Computed values

With r²SCAN+rVV10, we obtain for Li4TiS3Br2 [Imm2] a volume per atom of 17.7 A^3/atom.
Calculations on NaAlSi [P4/nmm] with DFT-PBEsol yield a volume per atom of 20.5 A^3/atom. Experimentally, NaAlSi (P4/nmm) has a volume of 21.03 Å³/atom (diffraction).
With rev-vdW-DF2, we obtain for Sr2BiInO6 [R-3] a volume per atom of 14.5 A^3/atom.
With DFT-r2SCAN, we obtain for KMn2CuAs2 [I4_1md] a volume per atom of 20.3 A^3/atom.
With WC, we obtain for AlSb [F-43m] (at 2 GPa) a volume per atom of 28.5 A^3/atom. When AlSb (F-43m) at ambient pressure is measured, the volume is 28.86 Å³/atom (diffraction).
Calculations on RbAlMo2O8 [P-3m1] with DFT-PBEsol yield a volume per atom of 16.7 A^3/atom.
Calculations on Ge2Si [Pmn2_1] with DFT-PBE yield a volume per atom of 22.7 A^3/atom.
Calculations on CsTiBr3 [P6_3/mmc] with r²SCAN+U+rVV10 yield a volume per atom of 32.3 A^3/atom. Experiment gives it a volume of 32.27 Å³/atom (diffraction).
With r²SCAN+D3(BJ), we obtain for zincblende AlP [F-43m] a volume per atom of 20.3 A^3/atom.
With DFT-PBE, we obtain for TmIr2B [P6222] a volume per atom of 15.6 A^3/atom.
Calculations on Na3Co2O6 [Fdd2] with DFT-r2SCAN yield a volume per atom of 10.4 A^3/atom.
Calculations on ordered Hf0.5Zr0.5NbN2 [P-6m2] with DFT-PBEsol yield a volume per atom of 11.0 A^3/atom.